First-principles data

When MoO3·H2O (space group P2_1) is calculated with r2SCAN+D4, the polar well depth is 20.4 meV/atom and the polarisation switching energy barrier E_b is 20.4 meV/atom.
We ran r2SCAN, of the electrons alone, at long wavelengths on La2 S4 Sn1 (space group I-42d) and found that its linear birefringence is 0.072 and its real part of the refractive index is 3.026.
We ran r²SCAN on As1 Cu2 Te1 (space group Pmm2) and found that its ρ is 6.76 g/cm3, its E_hull (compound itself excluded from the hull) is 142 meV/atom, its energy of cohesion is 3.15 eV/atom and its Fermi-level density of states is 0.45 per eV per atom.
We ran PBEsol on Ru2GeTa (space group P4/mmm) and found that its minimum optical phonon frequency ω_min at the Γ point (imaginary modes negative) is 98.23 cm-1.
When LuGaGeO5 (space group Pbam) is calculated with r²SCAN, the hole effective mass in the heaviest direction is 6.05 mₑ, the energy separation between the highest and second-highest valence bands at the VBM k-point is 0.17 eV, the smallest vertical gap to the next band up among states near the conduction band edge is 1.70 eV, the closest approach in energy of the top valence band to the next lower band around the VBM is 0.00 eV, the abs(E_c↑ − E_c↓) is 0.00 eV and the absolute VBM offset between spin channels is 0.00 eV.
We ran r²SCAN on Th(SO4)(SeO3) (space group Pmn21) and found that its E_f is -2.10 eV/atom.
We ran r²SCAN on Fe10 H9 Si10 Zr10 (space group P-4) and found that its largest local moment is 2.65 μ_B, its saturation magnetization is 0.00 T, its spin polarization ratio at the Fermi energy (absolute value) is 0.0 % and its lowest energy among non-FM spin configurations, referenced to FM is -5 meV per magnetic atom.
In the lab, Cl1 O3 Rb1 (R3m) shows a volume of 17.51 Å³/atom (diffraction). When Cl1 O3 Rb1 (space group R3m) is calculated with WC, the volume is 16.8 Å^3/atom.
We ran PBE+D3(BJ) on a sheet of ZrTiSe4 (space group P2/m) (3 layers) and found that its cleavage energy E_cl is 0.54 J m⁻².
We ran HSE06 on La2InGaO6 (space group P21/c) and found that its computed band gap E_g is 4.89 eV.
When Pb2ZnWO6 (space group Cm) is calculated with r2SCAN+rVV10, the E_f is -1.82 eV/atom.
We ran HSE06 on Ba2LaO2(AsO4) (space group Amm2) and found that its volume is 17.4 Å^3/atom.